Simulation summary

compound & space group & case & expt. & method & result \\
\hline
Hg3BeTe4 & I-42m, #121 & - & - & r²SCAN & rms displacement along one axis (Be, 0 K) 7.4 pm; rms displacement along one axis (Be, 300 K) 12.6 pm; rms displacement along one axis (Te, 0 K) 4.1 pm; rms displacement along one axis (Te, 300 K) 12.7 pm; rms displacement along one axis (Hg, 0 K) 4.7 pm; rms displacement along one axis (Hg, 300 K) 17.7 pm \\
ZnBe3Te4 & P-43m, #215 & - & - & r²SCAN & nearest neighbours (Be–Te) 2.47 Å; nearest neighbours (Zn–Te) 2.60 Å \\
Nb3WV2C6 & Pm & neutral Nb vacancy (site 2 of 3), 24-atom cell & - & HSE06 & density of states within about 0.4 eV of the Fermi level 0.289 states/eV per atom \\
Heusler Fe2MnSi & - & - & ordered moment = 2.3 μB (L2_1 full Heusler, for Mn, neutron diffraction) & PBE0 & spin moment of Fe 2.69 μB; spin moment of Mn 3.85 μB \\